Within HISS, HfZrIn in P4/nmm is found to have a lowest optical phonon at the zone centre (negative if imaginary) of 77.14 cm⁻¹.

Within PET-OMat-S (machine-learned potential), Ta4CuGa in I422 is found to have a lowest optical phonon at the zone centre (negative if imaginary) of 76.01 cm⁻¹.

CsYIn2Br6 in R3 (using the CsLaIn2Br6 cell parameters) was studied in HISS, where its lowest optical phonon at the zone centre (negative if imaginary) equals 28.58 cm⁻¹.

Within rVV10, TaReS3Se in P3m1 is found to have a lowest optical phonon at the zone centre (negative if imaginary) of 21.16 cm⁻¹.

chalcopyrite copper indium selenide ((110)-plane biaxial strain: +2.4%) was studied in DFT-PBEsol, where its lowest optical phonon at the zone centre (negative if imaginary) equals 59.01 cm⁻¹.

LiTlCl2 in Cmcm was studied in DFT-PBEsol, where its lowest optical phonon at the zone centre (negative if imaginary) equals -30.93 cm⁻¹, its mean electronic relative permittivity equals 3.793 and its long-wavelength refractive index (mean over directions) equals 1.948.

Co4HfNbSi4 in Cmmm (+2.4% [100] uniaxial strain) was studied in MACE-MPA-0 (machine-learned potential), where its lowest optical phonon at the zone centre (negative if imaginary) equals 63.00 cm⁻¹.

Within DFT-PBEsol, ordered Sn0.25Si0.75 in P-6m2 (+1% [0001] uniaxial strain) is found to have a lowest optical phonon at the zone centre (negative if imaginary) of 47.88 cm⁻¹, a mean lattice thermal conductivity at 300 K of 32.26 W/(m K), a lattice thermal conductivity across the c axis at 300 K of 38.56 W/(m K), a lattice thermal conductivity along the c axis at 300 K of 19.66 W/(m K) and a mean lattice thermal conductivity at 300 K with a single isotope of each element of 35.01 W/(m K).

HfFe5 in F-43m (+2.4% [110] uniaxial strain) was studied in DFT-PBEsol, where its lowest optical phonon at the zone centre (negative if imaginary) equals 155.3 cm⁻¹.

SrTiF5 in C2/c (under 3 GPa) was studied in DFT-r2SCAN, where its lowest optical phonon at the zone centre (negative if imaginary) equals 42.77 cm⁻¹.

Within DFT-HSE06, SrCuO2 in Cmcm (at 7.5 GPa) is found to have a lowest optical phonon at the zone centre (negative if imaginary) of 75.27 cm⁻¹.

Within EAM (force field), Zr2Fe2Al in Immm (-1.5% [100] uniaxial strain) is found to have a lowest optical phonon at the zone centre (negative if imaginary) of 65.82 cm⁻¹.

Within DFT-r2SCAN, C38-type manganese aluminum germanide (+1% [001] uniaxial strain) is found to have a lowest optical phonon at the zone centre (negative if imaginary) of 122.0 cm⁻¹.

LiZrCu4 in F-43m was studied in PET-OMAD-S (machine-learned potential), where its lowest optical phonon at the zone centre (negative if imaginary) equals 107.5 cm⁻¹.

Within DFT-HSE06, AuAlSiSe4 in I-4 is found to have a lowest optical phonon at the zone centre (negative if imaginary) of 34.45 cm⁻¹.

Within rVV10, Ge2BiSbSe5 in R3m is found to have a lowest optical phonon at the zone centre (negative if imaginary) of 23.90 cm⁻¹.

Within DFT-PBEsol, Cd4LaY in F-43m is found to have a lowest optical phonon at the zone centre (negative if imaginary) of 60.55 cm⁻¹.

zircon-type hafnium orthosilicate ((001)-plane biaxial strain: +1.5%) was studied in DFT-r2SCAN, where its lowest optical phonon at the zone centre (negative if imaginary) equals 154.3 cm⁻¹, its mean lattice thermal conductivity at 300 K equals 17.66 W/(m K), its lattice thermal conductivity across the c axis at 300 K equals 16.23 W/(m K), its lattice thermal conductivity along the c axis at 300 K equals 20.51 W/(m K) and its mean lattice thermal conductivity at 300 K with a single isotope of each element equals 17.77 W/(m K). In experiments on unstrained HfSiO4 (I41/amd), the thermal conductivity is 13.3 W/(m K) (polycrystal, 97.6% dense, 303 K, laser flash and hot disk) and the thermal conductivity is 11 W/(m K) (polycrystal, 295 K).

Within PET-MAD-S 1.6 (machine-learned potential), Ti2Rh in I4/mmm ((100)-plane biaxial strain: +0.5%) is found to have a lowest optical phonon at the zone centre (negative if imaginary) of 181.5 cm⁻¹.

MgGa2Se2Te2 in P1 was studied in DFT-r2SCAN, where its lowest optical phonon at the zone centre (negative if imaginary) equals 66.92 cm⁻¹, its mean electronic relative permittivity equals 6.768 and its long-wavelength refractive index (mean over directions) equals 2.602.

Within MACE-MPA-0 (machine-learned potential), Ru2Pt3Ag in P4/mmm is found to have a lowest optical phonon at the zone centre (negative if imaginary) of 60.54 cm⁻¹.

Zr3RhNi2 in P4/mmm was studied in SevenNet-l3i5 (machine-learned potential), where its lowest optical phonon at the zone centre (negative if imaginary) equals 50.98 cm⁻¹.

Within optB88-vdW, L11 PtCu in R-3m is found to have a lowest optical phonon at the zone centre (negative if imaginary) of 101.8 cm⁻¹.

Within DFT-PBEsol, Mg2ScPd3 in P4/mmm (-1.5% [110] uniaxial strain) is found to have a lowest optical phonon at the zone centre (negative if imaginary) of 87.36 cm⁻¹.

Ag3BiS2Te2 in C2 was studied in DFT-r2SCAN, where its lowest optical phonon at the zone centre (negative if imaginary) equals 24.30 cm⁻¹.

yttrium disilicide (YSi2) in P6/mmm (ε = +3.6% along [1-100], all other strain components zero) was studied in DFT-PBEsol, where its lowest optical phonon at the zone centre (negative if imaginary) equals 145.7 cm⁻¹.

ditantalum silicide (Ta2Si) in I4/mcm (ε = +2.4% along [100], all other strain components zero) was studied in DFT-HSE06, where its lowest optical phonon at the zone centre (negative if imaginary) equals 110.5 cm⁻¹.

Within DFT-PBEsol, BaCa3Zn4Ge4 in C2/m (-1.6% uniaxial strain along [001]) is found to have a lowest optical phonon at the zone centre (negative if imaginary) of 52.46 cm⁻¹.

Within rev-vdW-DF2, tantalum(II) oxide (TaO) in R-3m is found to have a lowest optical phonon at the zone centre (negative if imaginary) of 166.3 cm⁻¹.

Within PET-OMat-S+D3(BJ) (machine-learned potential), silicon dioxide (SiO2) in P21/c is found to have a lowest optical phonon at the zone centre (negative if imaginary) of 52.95 cm⁻¹.

Cu2CoSiSe2Te2 in C2 was studied in PET-OMat-S (machine-learned potential) (remark: not the ground state), where its lowest optical phonon at the zone centre (negative if imaginary) equals 57.24 cm⁻¹.

OsSi4As4 in P1 was studied in DFT-r2SCAN, where its lowest optical phonon at the zone centre (negative if imaginary) equals 142.6 cm⁻¹, its mean electronic relative permittivity equals 14.27 and its long-wavelength refractive index (mean over directions) equals 3.777.